DFT results

When AlInP2 [P3m1] is calculated with GGA-PBEsol, the lowest zone-centre optic mode frequency (negative when imaginary) is 71.89 1/cm, the mean coefficient of linear thermal expansion at T = 300 K is 3.348 ppm/°C, the CTE perpendicular to c at 300 K is 3.342 ppm/°C, the αc at 300 K is 3.361 ppm/°C, the heat-capacity-weighted average of the mode Grüneisen parameters at 300 K is 0.480 and the heat capacity at constant pressure (300 K) is 87.04 J/(mol K).

When BAl3As4 [R3m] is calculated with PET-OMAD-S (machine-learned potential), the lowest zone-centre optic mode frequency (negative when imaginary) is 53.54 1/cm, the mean coefficient of linear thermal expansion at T = 300 K is 4.432 ppm/°C, the CTE perpendicular to c at 300 K is 5.862 ppm/°C, the αc at 300 K is 1.573 ppm/°C, the heat-capacity-weighted average of the mode Grüneisen parameters at 300 K is 0.587 and the heat capacity at constant pressure (300 K) is 172.08 J/(mol K).

We ran PET-OMAD-S (machine-learned potential) on MgZn2Te3 [I-4m2] and found that its lowest zone-centre optic mode frequency (negative when imaginary) is 47.87 1/cm, its mean coefficient of linear thermal expansion at T = 300 K is 9.283 ppm/°C, its heat-capacity-weighted average of the mode Grüneisen parameters at 300 K is 0.908, its heat capacity at constant pressure (300 K) is 144.18 J/(mol K) and its S at 298.15 K is 242.64 J/(mol K).

When pyrite iron diselenide (FeSe2) is calculated with GGA-PBEsol, the lowest zone-centre optic mode frequency (negative when imaginary) is 144.1 1/cm, the mean coefficient of linear thermal expansion at T = 300 K is 8.770 ppm/°C, the heat-capacity-weighted average of the mode Grüneisen parameters at 300 K is 1.573, the heat capacity at constant pressure (300 K) is 68.70 J/(mol K) and the S at 298.15 K is 76.47 J/(mol K). When FeSe2 (Pnnm) is measured, the heat capacity is 72.9 J/(mol K) (298 K) and the standard entropy is 86.82 J/(mol K) (298 K).

When RuAl2 [Fddd] is calculated with GGA-PBEsol, the lowest zone-centre optic mode frequency (negative when imaginary) is 132.8 1/cm, the mean coefficient of linear thermal expansion at T = 300 K is 8.058 ppm/°C, the heat-capacity-weighted average of the mode Grüneisen parameters at 300 K is 1.670, the heat capacity at constant pressure (300 K) is 65.04 J/(mol K) and the S at 298.15 K is 65.40 J/(mol K). Experiment gives it a heat capacity of 62.01 J/(mol K) (orthorhombic TiSi2 type, ceramic, 300 K, laser flash).

We ran GGA-PBEsol on TiHfCN [P4/mmm] and found that its lowest zone-centre optic mode frequency (negative when imaginary) is 226.5 1/cm, its mean coefficient of linear thermal expansion at T = 300 K is 6.098 ppm/°C, its CTE perpendicular to c at 300 K is 5.949 ppm/°C, its αc at 300 K is 6.397 ppm/°C, its heat-capacity-weighted average of the mode Grüneisen parameters at 300 K is 1.745 and its heat capacity at constant pressure (300 K) is 75.64 J/(mol K).

We ran GGA-PBEsol on AgMo3 [Pm-3m] and found that its lowest zone-centre optic mode frequency (negative when imaginary) is 159.0 1/cm, its mean coefficient of linear thermal expansion at T = 300 K is 7.611 ppm/°C, its heat-capacity-weighted average of the mode Grüneisen parameters at 300 K is 2.160, its heat capacity at constant pressure (300 K) is 97.32 J/(mol K) and its S at 298.15 K is 129.80 J/(mol K).

We ran PET-OMAD-S (machine-learned potential) on Tl3Ca [Pm-3m] and found that its lowest zone-centre optic mode frequency (negative when imaginary) is 51.98 1/cm, its mean coefficient of linear thermal expansion at T = 300 K is 30.27 ppm/°C, its heat-capacity-weighted average of the mode Grüneisen parameters at 300 K is 2.226, its heat capacity at constant pressure (300 K) is 104.40 J/(mol K) and its S at 298.15 K is 218.36 J/(mol K).

We ran PET-OMAD-S (machine-learned potential) on BaGaGeH [P3m1] and found that its lowest zone-centre optic mode frequency (negative when imaginary) is 97.20 1/cm, its mean coefficient of linear thermal expansion at T = 300 K is 19.81 ppm/°C, its CTE perpendicular to c at 300 K is 8.141 ppm/°C, its αc at 300 K is 43.15 ppm/°C, its heat-capacity-weighted average of the mode Grüneisen parameters at 300 K is 1.646 and its heat capacity at constant pressure (300 K) is 80.52 J/(mol K).

When alpha-Ti [P63/mmc] is calculated with GGA-PBEsol, the lowest zone-centre optic mode frequency (negative when imaginary) is 126.5 1/cm, the mean coefficient of linear thermal expansion at T = 300 K is 7.444 ppm/°C, the heat-capacity-weighted average of the mode Grüneisen parameters at 300 K is 1.104, the heat capacity at constant pressure (300 K) is 24.31 J/(mol K) and the S at 298.15 K is 31.73 J/(mol K). As measured, it has a linear thermal expansion coefficient of 8.5 10⁻⁶/K (hcp, 298 K), a Grüneisen parameter of 1.18, a heat capacity of 25 J/(mol K) (298.15 K, evaluated compilation) and a standard entropy of 30.63 J/(mol K) (α, 298 K).

We ran PET-OMAD-S (machine-learned potential) on InBP2 [P3m1] and found that its lowest zone-centre optic mode frequency (negative when imaginary) is 94.91 1/cm, its mean coefficient of linear thermal expansion at T = 300 K is 4.677 ppm/°C, its CTE perpendicular to c at 300 K is 4.725 ppm/°C, its αc at 300 K is 4.583 ppm/°C, its heat-capacity-weighted average of the mode Grüneisen parameters at 300 K is 0.624 and its heat capacity at constant pressure (300 K) is 81.04 J/(mol K).

When Al3PN2 [I-4m2] is calculated with PET-OMAD-S (machine-learned potential), the lowest zone-centre optic mode frequency (negative when imaginary) is 179.4 1/cm, the mean coefficient of linear thermal expansion at T = 300 K is 2.707 ppm/°C, the heat-capacity-weighted average of the mode Grüneisen parameters at 300 K is 0.520, the heat capacity at constant pressure (300 K) is 107.22 J/(mol K) and the S at 298.15 K is 89.58 J/(mol K).